Calculated properties

α-ditantalum carbide by r²SCAN => atomic volume 13.8 Å³/atom; vs measured: volume 13.77 Å³/atom (293 K, diffraction)
Ti<sub>2</sub>HfMoC<sub>4</sub> (No. 12) by r²SCAN => minimum first-shell distance around Mo 2.195 Å, maximum distance from Mo to its first-shell neighbors 2.207 Å
orthorhombic lanthanum orthotantalate, Te substitutional on Ta (Te<sub>Ta</sub>), substituted fraction x = 1/4 by mTASK => net μ<sub>spin</sub> per cell 0.998 μB, maximum local spin moment 0.238 μB
LaAgMo2O8 (I-4), at 600 K by r²SCAN => phonon thermal conductivity (κ<sub>ph</sub>) 1.1 W m-1 K-1, isotope-pure lattice thermal conductivity (LTC) 1.1 W m-1 K-1, lattice thermal conductivity at a grain size of 100 nm 1.1 W m-1 K-1, lattice component of thermal diffusivity 0.42 mm²/s, isochoric heat capacity per unit volume 2.74 MJ/(m³ K), heat-capacity-weighted relative anharmonic linewidth (% of phonon frequency) 7.4
P63/mmc WSe2(0001) on I-42m Cu2ZnGeSe4(001) by r²SCAN+rVV10 => interfacial work of separation 0.36 J m⁻², shortest nearest-neighbor distance across the interface 2.52 Å, interface dipole -0.45 eV
HfMnIr<sub>2</sub> (No. 225) by r²SCAN => shortest Hf–Ir bond length 2.74 Å, shortest Mn–Ir bond length 2.74 Å
Tl<sub>5</sub>AsS<sub>4</sub>Cl<sub>2</sub> (No. 38) by r²SCAN+rVV10 => ⟨q<sub>Bader</sub>⟩(Tl) 0.65 e, ⟨q<sub>Bader</sub>⟩(As) 1.19 e, ⟨q<sub>Bader</sub>⟩(S) -0.76 e, ⟨q<sub>Bader</sub>⟩(Cl) -0.72 e
plutonium antimonide (PuSb) (No. 123) by r²SCAN+rVV10 => theoretical band gap in the presence of spin-orbit coupling 0.00 eV